First-principles data

Os2Co3Ge (space group P-3m1), on the lattice of Fe2Co3Ge
functional: PBEsol+DMFT
electronic heat capacity coefficient: 19.848 mJ/(mol K²)

stoichiometric PtGa
functional: r²SCAN
relative formation volume ΔV_f/V_elements: -13.7 %
formation enthalpy ΔH_f: -130.4 kJ/mol
formation energy relative to competing phases: -11.0 kJ/mol

amorphous 49.5In2O3·33.9Ga2O3·16.5HfO2
functional: r²SCAN+rVV10
remark: a learned potential made the glass
vibrational entropy (300 K): 2.55 k_B per atom
ZPVE: 64.6 meV atom⁻¹

Ti2Rh2Co2ZnAl (space group P4mm)
functional: PBEsol+DMFT
electronic heat capacity coefficient: 15.576 mJ/(mol K²)

ThP2S6 (space group P4_2/m)
functional: r²SCAN+rVV10
heat capacity C_v at 50 K: 52.2 J/(mol K)
heat capacity C_v at 100 K: 105.3 J/(mol K)
heat capacity C_v at 200 K: 163.8 J/(mol K)
heat capacity C_v at 298 K: 189.9 J/(mol K)
heat capacity C_v at 600 K: 214.2 J/(mol K)
heat capacity C_v at 1000 K: 220.5 J/(mol K)

TiCoRh4Zn2 (space group P4/mmm)
functional: r²SCAN
E above hull: 38 meV atom⁻¹
cohesive energy (E_coh): 4.79 eV atom⁻¹
N(E_F): 0.63 per eV per atom
band value of the electronic specific heat coefficient: 11.76 mJ/(mol K²)
density ρ: 9.99 g/cm³

AgCo5Al6 (space group Cmmm)
functional: PBEsol+DMFT
electronic heat capacity coefficient: 40.32 mJ/(mol K²)

SrLa5P6 (space group C2/m)
functional: r²SCAN+rVV10
E above hull: 59 meV atom⁻¹
cohesive energy (E_coh): 5.36 eV atom⁻¹
N(E_F): 0.62 per eV per atom
band value of the electronic specific heat coefficient: 17.5 mJ/(mol K²)
density ρ: 4.80 g/cm³

Li5Zr3S8 (space group R-3m)
functional: r²SCAN, harmonic
ratio of upper to lower edge energy of the lowest-energy phonon gap with the r2SCAN meta-GGA (taken as 1 if gapless): 1
r2SCAN-calculated energy of zero-point motion: 40.2 meV atom⁻¹
vibrational entropy S_vib at 298 K (r2SCAN): 434 J/(mol K)

BaSrMgTe3 (space group Pnma)
functional: r²SCAN+rVV10
heat capacity C_v at 50 K: 79.8 J/(mol K)
heat capacity C_v at 100 K: 119.4 J/(mol K)
heat capacity C_v at 200 K: 139.8 J/(mol K)
heat capacity C_v at 298 K: 145.2 J/(mol K)
heat capacity C_v at 600 K: 148.2 J/(mol K)
heat capacity C_v at 1000 K: 149.4 J/(mol K)

CoNi2Rh9 (space group P4/mmm)
functional: r²SCAN
E above hull: 24 meV atom⁻¹
cohesive energy (E_coh): 5.23 eV atom⁻¹
N(E_F): 0.90 per eV per atom
band value of the electronic specific heat coefficient: 25.3 mJ/(mol K²)
density ρ: 11.57 g/cm³

Sc6Cu5Ge (space group Immm)
functional: r²SCAN
E above hull: 37 meV atom⁻¹
cohesive energy (E_coh): 4.33 eV atom⁻¹
N(E_F): 0.62 per eV per atom
band value of the electronic specific heat coefficient: 17.4 mJ/(mol K²)
density ρ: 5.30 g/cm³

Hf3Zr2Rh2 (space group C2/m)
functional: r²SCAN
E above hull: 43 meV atom⁻¹
cohesive energy (E_coh): 6.42 eV atom⁻¹
N(E_F): 0.96 per eV per atom
band value of the electronic specific heat coefficient: 15.82 mJ/(mol K²)
density ρ: 10.76 g/cm³
ΔE_f with SOC: -0.515 eV atom⁻¹

HfSn3O8 (space group C2/m)
functional: GGA-PBEsol
lowest Γ-point phonon frequency excluding acoustic modes (imaginary reported as negative): 92.66 1/cm
coefficient of linear expansion at 300 K averaged over the three principal axes: 3.262 ppm/K
Grüneisen constant γ at 300 K: 0.750
molar heat capacity at constant pressure and 300 K: 228.2 J/(mol K)
entropy at 298.15 K: 225.1 J/(mol K)

PdAu3Al2 (space group C2/m)
functional: r²SCAN
E above hull: 77 meV atom⁻¹
cohesive energy (E_coh): 3.99 eV atom⁻¹
N(E_F): 0.27 per eV per atom
band value of the electronic specific heat coefficient: 3.90 mJ/(mol K²)
density ρ: 12.86 g/cm³
ΔE_f with SOC: -0.408 eV atom⁻¹

YCoGa5 (space group P4/mmm)
functional: r²SCAN
E above hull: 0.0 meV atom⁻¹
cohesive energy (E_coh): 3.74 eV atom⁻¹
N(E_F): 0.26 per eV per atom
band value of the electronic specific heat coefficient: 4.34 mJ/(mol K²)
density ρ: 6.96 g/cm³
observed: Sommerfeld coefficient = 6.643 mJ/(mol K²) (from the heat capacity, on a single crystal)

Sr3CrNb2O9 (space group P-3m1)
functional: r²SCAN+U
E above hull: 14 meV atom⁻¹
N(E_F): 0.14 per eV per atom
band value of the electronic specific heat coefficient: 5.1 mJ/(mol K²)
density ρ: 5.68 g/cm³

NbRuO4 (space group Pmn2_1), 2:2 superlattice
functional: PBEsol+DMFT
electronic heat capacity coefficient: 11.376 mJ/(mol K²)

Y2NiZn (space group Fm-3m)
functional: PBEsol+DMFT
electronic heat capacity coefficient: 5.956 mJ/(mol K²)

HfTiMoPd (space group P4mm)
functional: r²SCAN
E above hull: 12 meV atom⁻¹
cohesive energy (E_coh): 5.62 eV atom⁻¹
N(E_F): 0.60 per eV per atom
band value of the electronic specific heat coefficient: 5.64 mJ/(mol K²)
density ρ: 10.55 g/cm³
ΔE_f with SOC: -0.431 eV atom⁻¹

4H-SiC, initial space group P63mc
functional: GGA-PBEsol
entropy at 298.15 K: 17.250 J/(mol K)
observed: SiC (phase not stated): standard entropy = 16.61 J/(mol K) (298.15 K)

Ag3Zn3Ga2 (space group C2/m)
functional: r²SCAN
E above hull: 87 meV atom⁻¹
cohesive energy (E_coh): 2.29 eV atom⁻¹
N(E_F): 0.21 per eV per atom
band value of the electronic specific heat coefficient: 3.92 mJ/(mol K²)
density ρ: 8.40 g/cm³

Cr3Pt5 (space group Cmmm)
functional: r²SCAN
cohesive energy (E_coh): 5.26 eV atom⁻¹
N(E_F): 0.85 per eV per atom
band value of the electronic specific heat coefficient: 16.00 mJ/(mol K²)
density ρ: 16.1 g/cm³
ΔE_f with SOC: -0.390 eV atom⁻¹

Au2InSb (space group P-6m2)
functional: r²SCAN
E above hull: 0.0 meV atom⁻¹
cohesive energy (E_coh): 3.11 eV atom⁻¹
N(E_F): 0.32 per eV per atom
band value of the electronic specific heat coefficient: 3.04 mJ/(mol K²)
density ρ: 11.43 g/cm³
ΔE_f with SOC: -0.177 eV atom⁻¹